Computed values

When NaEuPt2P2 [P63/mmc] is calculated with r2SCAN, the energy above hull is 64 meV/atom, the cohesive energy is 4.53 eV/atom, the states at Fermi level is 0.79 per eV per atom, the unenhanced Sommerfeld coefficient is 11.22 mJ/(mol K²), the density is 8.54 g/cm³ and the formation energy with spin-orbit coupling is -0.949 eV/atom.
We ran r2SCAN on Li2YAlGe2 [Pmc21] and found that its energy above hull is 0.0 meV/atom, its cohesive energy is 3.70 eV/atom, its states at Fermi level is 0.04 per eV per atom, its unenhanced Sommerfeld coefficient is 0.60 mJ/(mol K²) and its density is 3.92 g/cm³.
We ran r2SCAN on Co2PdPt3 [P4/mmm] and found that its energy above hull is 1 meV/atom, its cohesive energy is 5.23 eV/atom, its states at Fermi level is 0.77 per eV per atom, its unenhanced Sommerfeld coefficient is 10.98 mJ/(mol K²), its density is 16.1 g/cm³ and its formation energy with spin-orbit coupling is -0.123 eV/atom.
When Rh2GeSb [P21/m] is calculated with r2SCAN, the energy above hull is 17 meV/atom, the cohesive energy is 4.88 eV/atom, the states at Fermi level is 0.17 per eV per atom, the unenhanced Sommerfeld coefficient is 1.60 mJ/(mol K²), the density is 9.80 g/cm³ and the formation energy with spin-orbit coupling is -0.546 eV/atom.
We ran r2SCAN on Sc2PdZn [P4/mmm] and found that its energy above hull is 0.0 meV/atom, its cohesive energy is 4.07 eV/atom, its states at Fermi level is 0.61 per eV per atom, its unenhanced Sommerfeld coefficient is 5.76 mJ/(mol K²) and its density is 5.98 g/cm³.
When MgInSn6 [P4/mmm] is calculated with r2SCAN, the energy above hull is 183 meV/atom, the cohesive energy is 2.82 eV/atom, the states at Fermi level is 0.51 per eV per atom, the unenhanced Sommerfeld coefficient is 9.60 mJ/(mol K²), the density is 6.72 g/cm³ and the formation energy with spin-orbit coupling is 0.139 eV/atom.
We ran r2SCAN on MoPd12Ga3 [P4/mmm] and found that its energy above hull is 38 meV/atom, its cohesive energy is 4.33 eV/atom, its states at Fermi level is 0.58 per eV per atom, its unenhanced Sommerfeld coefficient is 21.8 mJ/(mol K²) and its density is 11.15 g/cm³.
We ran r2SCAN on ZrCu2 [I4/mmm] and found that its energy above hull is 68 meV/atom, its cohesive energy is 4.61 eV/atom, its states at Fermi level is 0.37 per eV per atom, its unenhanced Sommerfeld coefficient is 2.61 mJ/(mol K²) and its density is 7.93 g/cm³.
We ran r2SCAN on Hf2TiInB [P4/mmm] and found that its energy above hull is 33 meV/atom, its cohesive energy is 5.66 eV/atom, its states at Fermi level is 0.15 per eV per atom, its unenhanced Sommerfeld coefficient is 1.75 mJ/(mol K²), its density is 9.63 g/cm³ and its formation energy with spin-orbit coupling is -0.459 eV/atom.
We ran r2SCAN on SrAlP [Pnma] and found that its energy above hull is 57 meV/atom, its cohesive energy is 3.86 eV/atom, its states at Fermi level is 0.05 per eV per atom, its unenhanced Sommerfeld coefficient is 0.36 mJ/(mol K²) and its density is 3.27 g/cm³.
We ran r2SCAN on Pr2RuOsP2O2 [P-4m2] (remark: 4f levels left out) and found that its energy above hull is 0.0 meV/atom, its states at Fermi level is 0.23 per eV per atom, its unenhanced Sommerfeld coefficient is 4.40 mJ/(mol K²), its density is 8.09 g/cm³ and its formation energy with spin-orbit coupling is -2.070 eV/atom.
We ran r2SCAN on Ag3Sn [Pm-3m] and found that its energy above hull is 43 meV/atom, its cohesive energy is 2.92 eV/atom, its states at Fermi level is 0.29 per eV per atom, its unenhanced Sommerfeld coefficient is 2.76 mJ/(mol K²), its density is 9.73 g/cm³ and its formation energy with spin-orbit coupling is 0.046 eV/atom. Experimentally, Ag3Sn (Pmmn) has a density of 9.83 g/cm³ (aged filings) and a formation enthalpy of -18.76 kJ/mol (298.15 K, solid-state EMF at 327-427 K).
When Rh7Ge [Fm-3m] is calculated with r2SCAN, the energy above hull is 36 meV/atom, the cohesive energy is 5.38 eV/atom, the states at Fermi level is 0.87 per eV per atom, the unenhanced Sommerfeld coefficient is 16.32 mJ/(mol K²) and the density is 11.96 g/cm³.
When Ta4NbV [C2/m] is calculated with r2SCAN, the energy above hull is 49 meV/atom, the cohesive energy is 7.15 eV/atom, the states at Fermi level is 1.09 per eV per atom, the unenhanced Sommerfeld coefficient is 15.42 mJ/(mol K²), the density is 13.77 g/cm³ and the formation energy with spin-orbit coupling is 0.003 eV/atom.
We ran r2SCAN on CeCm2O6 [P-3m1] and found that its energy above hull is 7 meV/atom, its cohesive energy is 6.43 eV/atom, its states at Fermi level is 0.41 per eV per atom, its unenhanced Sommerfeld coefficient is 1.15 ×10⁻⁴ k_B/K per atom, its density is 10.14 g/cm³ and its net moment is 12 μB per formula unit.
When Sc2HfB6 [P6/mmm] is calculated with r2SCAN, the energy above hull is 0.0 meV/atom, the cohesive energy is 6.70 eV/atom, the states at Fermi level is 0.24 per eV per atom, the unenhanced Sommerfeld coefficient is 5.04 mJ/(mol K²), the density is 6.17 g/cm³ and the formation energy with spin-orbit coupling is -0.969 eV/atom.